At the r2SCAN meta-GGA level, TiFeGe in P-62m shows a magnetic moment per atom of 0.00 μB per atom.

According to DFT-LDA, Ti2TaNbNi2Al10 in I4/mmm has a magnetic moment per atom of 0.09 μB per atom.

According to PBEsol+SOC, TiFeSi2 in Fm-3m (on the lattice of MnFeSi2) has a magnetic moment per atom of 0.49 μB per atom.

At the r2SCAN+rVV10 level, K4PtSn9 in I4mm shows a magnetic moment per atom of 0.00 μB per atom.

According to r2SCAN+U, FeGaRuO6 in P-31c has a magnetic moment per atom of 0.33 μB per atom.

At the r2SCAN meta-GGA level, Fe3Sn in P63/mmc shows a magnetic moment per atom of 1.89 μB per atom. Measurements on it find a saturation moment per atom of 1.7 μB (single crystal, 2 K, SQUID magnetometry).

According to r2SCAN+U, Na2InVF6 in P1 has a magnetic moment per atom of 0.20 μB per atom.

At the r2SCAN meta-GGA level, Cr3As in Pm-3n shows a magnetic moment per atom of 0.00 μB per atom.

At the rev-vdW-DF2 level, In4Sb3 in R-3m shows a magnetic moment per atom of 0.00 μB per atom.

According to r2SCAN+U, ZnNiSnO4 in Imma has a magnetic moment per atom of 0.00 μB per atom.

At the r2SCAN meta-GGA level, Be19SiN10S2 in P63/mmc shows a magnetic moment per atom of 0.00 μB per atom.

According to r2SCAN+U, Bi6FeNb3O18 in P1 has a magnetic moment per atom of 0.00 μB per atom.